Compound	Space group	experiment	Theory	Result
orthorhombic TiNi$_{5}$Pt$_{6}$	Cmmm, No. 65	-	r²SCAN	Ti local moment -0.19 μ_B
rhombohedral Hf$_{3}$Co$_{8}$Zn	R3m, No. 160	-	r²SCAN	Zn local moment -0.03 μ_B
orthorhombic K$_{3}$WF$_{8}$	Cmc2$_{1}$, No. 36	-	r2SCAN+U	W local moment 0.48 μ_B
V2CrCo	P4/mmm	-	r²SCAN	V local moment 0.67 μ_B; Cr local moment -1.26 μ_B; Co local moment 1.20 μ_B
PuKRb2Cl6	P21/c	-	r2SCAN+U	Pu local moment 4.71 μ_B
orthorhombic CoNi$_{3}$	Pmmn, No. 59	CoNi3 (alloy, Fm-3m): ordered moment = 1.9 μB (for Co, neutron diffuse scattering)	r²SCAN	Co local moment 2.08 μ_B
cubic Ce$_{3}$In	Pm$\bar{3}$m, No. 221	-	r²SCAN	Ce local moment 1.34 μ_B; In local moment -0.14 μ_B
rhombohedral Ag$_{6}$CrF$_{12}$	R$\bar{3}$, No. 148	-	r²SCAN	Ag local moment -0.28 μ_B; Cr local moment 2.15 μ_B